First-principles data

formula, symmetry, case, method, calculated lowest direct band-gap energy E_dir [eV], experimental value
As2Se3, C2/m, -, HSE06 hybrid DFT, 1.106, "As2Se3 (phase not stated): smallest direct gap = 2.2 eV (single crystal, optical absorption and photoconduction)"
polar orthorhombic ZrO2, -, -, HSE06 hybrid DFT, 5.696, "ZrO2 (monoclinic, P21/c): smallest direct gap = 5.3 eV (electron energy loss spectroscopy)"
cubic CdSe, "F-43m, no. 216", "(110) slab, film 10.9 angstroms in thickness", HSE06 hybrid DFT, 2.090, "bulk CdSe (zincblende, F-43m): band gap = 1.7 eV (300 K)"
alpha-quartz SiO2, P3121, +1% biaxial strain in the (0001) plane, DFT (PBEsol), 5.958, "unstrained SiO2 (P42/mnm): optical gap = 8.75 eV (single crystal, 290 K, optical absorption threshold)"
monoclinic ZrWO5, "Pm, no. 6", under biaxial strain of -1% in the (001) plane, PBE0@PBE, 3.369, -
cubic BAs, "F-43m, no. 216", under biaxial strain of +0.75% in the (001) plane, GW (G0W0 from PBEsol), 3.975, "unstrained BAs (F-43m): smallest direct gap = 4.12 eV (298 K, ellipsometry)"
rock-salt CaO, Fm-3m, -1.5% uniaxial strain along [001], HSE06@PBE, 5.998, "unstrained CaO (NaCl structure, Fm-3m): smallest direct gap = 6.88 eV (2 K, at X)"
tetragonal In2AlPAs2, "I-4m2, no. 119", fixed In2GaPAs2 cell, HSE06 hybrid DFT, 1.509, -
rhombohedral GeTe, -, "biaxially strained by +1.6% in the (0001) plane, cell otherwise fixed", SCAN, 0.578, -
GaAs, -, "biaxially strained by -4.5% in the (111) plane, cell otherwise fixed", DFT (PBE), 0.600, "unstrained GaAs (sphalerite, F-43m): band gap = 1.43 eV (at Γ)"
karrooite (MgTi2O5), "Cmcm, no. 63", "(010) slab, film 9.8 angstroms in thickness", HSE06 hybrid DFT, 4.353, bulk MgTi2O5 (Cmcm): band gap = 3.6 eV (298 K)
rhombohedral ordered In0.25Al0.75As, "R3m, no. 160", -, B3LYP, 2.111, -
cubic K2Se, "Fm-3m, no. 225", fixed K2S cell, HSE06@PBE, 3.579, -
InAlN2, P3m1, "+1.6% biaxial strain in the (0001) plane, other dimensions held", GW (G0W0 from PBE), 1.804, "Al0.5In0.5N (alloy, wurtzite, P63mc): optical gap = 2.56 eV (film, sputtered on sapphire, degenerate n-type 10^20-10^21 cm-3, Burstein-Moss shifted)"
La2GaInO6, R-3, -, WC, 3.661, -
rhombohedral BiSbBr6, "R3, no. 146", "sheet, 2 ML", PBE0@PBE, 3.920, -